Calculated properties

According to r2SCAN+U fit to orders, Monte Carlo, Fe5SiO8 (space group R3m) (transition: Curie) has a T_C from J_ij fitted to energies of spin configurations of 558 K.
According to DFT-PBEsol, GaAlN2 (space group R3m) (-0.8% biaxial strain in the (0001) plane) has a calculated lowest direct bandgap of 2.691 eV.
At the WC level, CaBe2P2 (space group P-3m1) (on the lattice of CaBe2As2) shows a hole effective mass (harmonic mean over directions) of 0.279 m_0.
According to GW (G0W0@PBE), antifluorite Li₂Se has a calculated lowest direct bandgap of 5.091 eV.
According to DFT (r2SCAN), tetragonal GaBP₂ (space group P-4m2) has an electron band mass of 0.26 m_0.
In experiments on SnS (Fm-3m), the volume is 24.39 Å³/atom (diffraction). At the DFT (r2SCAN) level, NaCl-type SnS shows a volume per atom of 24.5 Å³/atom.
Experimentally, SiO2 (amorphous, fused quartz) has a density of 2200 kg/m³ (298 K). Experimentally, SiO2 (phase not stated) has a cohesive energy of 424 kcal/mol. According to r2SCAN+rVV10, tetragonal SiO₂ (space group I4/m) has a density of 2.27 g cm⁻³, a formation energy with respect to competing phases of 30 meV per atom and an atomisation energy per atom of 6.53 eV per atom.
At the DFT-PBE level, orthorhombic RbTlLuF₅ (space group C222₁) shows a density of 6.00 g cm⁻³, a formation energy with respect to competing phases of 8 meV per atom and an atomisation energy per atom of 4.75 eV per atom.
Measurements on SrCN2 (phase not stated) find a formation enthalpy of -72.5 kcal/mol (298 K). At the hybrid DFT (HSE06) level, beta-SrCN₂ shows an E_form of -0.86 eV per atom.
At the DFT-PBE level, hexagonal TlNbC₂ (space group P6₃mc) shows a second-order elastic constant C33 of 174.9 GPa, a second-order elastic constant C44 of 15.97 GPa, a Poisson's ratio from the Hill-averaged bulk and shear moduli of 0.350, a polycrystalline P-wave velocity of 4.266 km/s, a polycrystalline transverse sound velocity of 2.048 km/s and a Debye temperature from elastic wave velocities of 269.2 K.
As measured, unstrained SnO2 (P42/mnm) has a volume of 11.91 Å³/atom (diffraction). According to rigid-ion Morse (force field), rutile SnO₂ (space group P4₂/mnm) (biaxially strained by -1.5% in the (001) plane) has a volume per atom of 11.7 Å³/atom.
According to r2SCAN+rVV10, averaged at 300 K, monoclinic CaSiI₄ (space group P2₁/m) has an average effective mass of holes of 2.01 m_0.
According to hybrid DFT (HSE06), monoclinic Na₂Ca₂ThO₅ (space group C2/m) has a calculated lowest direct bandgap of 5.54 eV.
At the r2SCAN+D4 level, monoclinic Te₁₈Cl₂ (space group C2) shows a volume per atom of 36.7 Å³/atom.
At the DFT (r2SCAN) level, MgRh2Sn (space group Fm-3m) shows a r2SCAN resistivity of a square wire of width 8 nm at 300 K of 39.6 μΩ cm.
According to DFT (r2SCAN), cubic LaY₃ (space group Pm-3m) has an E_form of 0.07 eV per atom.
According to PBE+D3(BJ), a 2D sheet of monoclinic HfZrS₄ (space group C2/m) (1L) has a cleaving energy of 0.40 J/m².
According to hybrid DFT (HSE06), triclinic Cd₆Ti₆O₁₇(TeO₃) (space group P1) has a calculated lowest direct bandgap of 3.94 eV and a calculated band gap with SOC of 3.89 eV.
According to DFT (r2SCAN), tetragonal Ni₆CuAl (space group P4/mmm) has a density of 8.47 g cm⁻³, a formation energy with respect to competing phases of 38 meV per atom, an atomisation energy per atom of 4.60 eV per atom and a Fermi-level density of states of 0.68 per eV per atom.
According to r2SCAN+rVV10, Y2AsPo5 (space group Amm2) has an E_form of -0.79 eV per atom.
At the DFT-PBE level, cubic InAlF₄ (space group F-43m) shows a density of 1.43 g cm⁻³, a formation energy with respect to competing phases of 68 meV per atom and an atomisation energy per atom of 4.57 eV per atom.
At the PBE+D3(BJ) level, a neutral vacant Hf site (next to 6 Se) in hexagonal HfSSe (space group P-6m2) (calculated in a cell of 24 atoms) shows a DOS near E_F (about ±0.4 eV) of 0.297 states/eV per atom.
According to r2SCANh, cubic Mg₄Se₃ (space group P-43m) has a volume per atom of 26.6 Å³/atom.
At the r2SCAN+rVV10 level, orthorhombic LaAgSb₂ (space group Imm2) shows a volume per atom of 26.4 Å³/atom.
According to r2SCAN+rVV10, monoclinic SO₃ (space group P2₁/c) has an incompressibility of 17 GPa.
According to rev-vdW-DF2, a sheet of orthorhombic GeS (space group Pnma) (3 layers) has a cleaving energy of 0.50 J/m².
According to DFT (r2SCAN), Ni2Si (space group I4/mmm) (on the lattice of Pt2Si) has a net spin moment of 0.00 μ_B/atom.
At the DFT (r2SCAN) level, tetragonal CaYSe₂ (space group P4/mmm) shows an optical transmission window width above the lowest-energy plasmon of 1.55 eV, a spectral bandwidth of optical hyperbolicity of 0.00 eV, a chroma √(a*² + b*²) of 39, a L* value of 33, a CIELAB a* of 39 and a b* of -1.
According to DFT-PBEsol, Al2AsN (space group P-4m2) has a volume per atom of 15.6 Å³/atom.
At the r2SCAN+rVV10 level, orthorhombic Cs₂PdBr₅ (space group Cmcm) shows a calculated E_gap of 0.00 eV.
According to a constant relaxation time in r2SCAN with spin-orbit coupling, monoclinic TiSe₃ (space group P2₁/m) (temperature: 600) has an undoped Seebeck coefficient at 600 K of -132 uV/K.
Experiment gives unstrained V (Im-3m) a band gap of 0 eV (a metal, no gap). At the DFT-PBE level, bcc V (+1% uniaxial strain parallel to [001]) shows a calculated E_gap of 0.00 eV.